LaTaTcO6 (F-43m) by r2SCAN => density 7.03 g/cm³, energy above competing phases 118 meV/atom, cohesive energy 6.70 eV/atom
beta-SrCN2 (R-3m) by PBEsol => density 3.130 g/cm³, mean distance to the nearest neighbour 1.580 Å, lattice constant a 3.946 Å, lattice constant c 15.07 Å, mean distance from Sr to its 6 nearest neighbours 2.610 Å [experiment: a = 3.973, c = 15.028 Å (293 K, diffraction)]
Li2Pd5In2 (P4/mmm, tetragonal) by r2SCAN => density 9.21 g/cm³, energy above competing phases 66 meV/atom, cohesive energy 3.68 eV/atom, states at Fermi level 0.28 per eV per atom
LiTi4Ru6SnSb3 (R3m), no spin by r²SCAN+rVV10 => density 8.99 g/cm³, cohesive energy 5.47 eV/atom
MoAlGe (Fdd2, orthorhombic) by r2SCAN => density 7.25 g/cm³, energy above competing phases 9 meV/atom, cohesive energy 4.62 eV/atom, states at Fermi level 0.58 per eV per atom
CuNbGe (I4/mmm) by r2SCAN => density 8.595 g/cm³, mean distance to the nearest neighbour 2.532 Å, lattice constant a 3.642 Å, lattice constant c 13.34 Å, mean distance from the Nb site to its 9 nearest neighbours 2.798 Å
Ni2GaAl (P4/mmm, tetragonal) by r2SCAN => density 7.530 g/cm³, mean distance to the nearest neighbour 2.482 Å, lattice constant a 2.867 Å, lattice constant c 5.745 Å, mean distance from the Ni site to its 8 nearest neighbours 2.484 Å
ZrNi2Si3 (I4/mmm, tetragonal) by r2SCAN => density 5.82 g/cm³, energy above competing phases -11 meV/atom, cohesive energy 5.54 eV/atom, states at Fermi level 0.33 per eV per atom
melt-quenched amorphous Si<sub>22</sub>B<sub>18</sub>O<sub>37.8</sub>N<sub>22.2</sub> by r²SCAN+rVV10 (remark: a learned potential made the glass) => density 2.323 g/cm³, Young's modulus 93.579 GPa, mean coordination of the cations 3.531, mean bond length 1.573 Å, formation energy -2.033 eV/atom
MgZrAs2Se6 (R3, rhombohedral) by r²SCAN+rVV10 => density 5.07 g/cm³, energy above competing phases 117 meV/atom, cohesive energy 3.73 eV/atom
amorphous Mo41B40W19 by r2SCAN (remark: a learned potential made the glass) => density 10.8 g/cm³
amorphous In46Al35Sn11Zn8 oxide by r²SCAN+rVV10 (remark: a learned potential made the glass) => density 5.60 g/cm³
CdZnSSe (P-4m2, tetragonal) by r2SCAN => density 5.010 g/cm³, mean distance to the nearest neighbour 2.448 Å, lattice constant a 4.053 Å, lattice constant c 11.65 Å, mean distance from the Cd site to its 4 nearest neighbours 2.583 Å
RbReO3S (P21/c) by r2SCAN => density 4.46 g/cm³
RbBa2Sr2Ca2H5S4 (Ccce) by r2SCAN => density 3.33 g/cm³, energy above competing phases 26 meV/atom, cohesive energy 3.73 eV/atom
TiMnRuAl (F-43m, cubic) by PBEsol => density 7.20 g/cm³, energy above competing phases 72 meV/atom, states at Fermi level 1.18 per eV per atom
rock-salt SrTe (Fm-3m) by r2SCAN => density 4.74 g/cm³, cohesive energy 4.07 eV/atom [experiment: density 4.83 g/cm³ (rock-salt), cohesive energy 165 kcal/mol, or 3.58 eV per atom]
BaCu14O8 (C2/c, monoclinic) by r²SCAN+U => density 5.86 g/cm³, energy above competing phases 17 meV/atom
Ca4BiSb3 (Pm-3m, cubic) by r2SCAN => density 4.60 g/cm³, energy above competing phases 305 meV/atom, cohesive energy 3.04 eV/atom, states at Fermi level 1.41 per eV per atom
Nb2Se2S (P21/m, monoclinic) by r²SCAN+rVV10 => density 6.47 g/cm³, energy above competing phases 85 meV/atom, cohesive energy 5.45 eV/atom, states at Fermi level 0.41 per eV per atom
amorphous Si84Ba6B5La5 oxynitride with 22% N by r²SCAN+rVV10 (remark: a learned potential made the glass) => density 2.89 g/cm³
amorphous (Ga2O3)0.302(Bi2O3)0.286(TeO2)0.413 by r²SCAN+rVV10 (remark: a learned potential made the glass) => density 6.599 g/cm³, Young's modulus 55.165 GPa, mean coordination of the cations 4.731, mean bond length 2.086 Å, formation energy -1.508 eV/atom
amorphous Ge26Te5Se69 (at.%) by r²SCAN+rVV10 (remark: a learned potential made the glass) => density 4.202 g/cm³, Young's modulus 13.830 GPa, mean coordination 2.540, mean bond length 2.395 Å, formation energy -0.151 eV/atom
Mn2Ni2SbAs (F-43m, cubic) by r2SCAN => density 7.38 g/cm³, energy above competing phases 18 meV/atom, cohesive energy 3.91 eV/atom, states at Fermi level 0.31 per eV per atom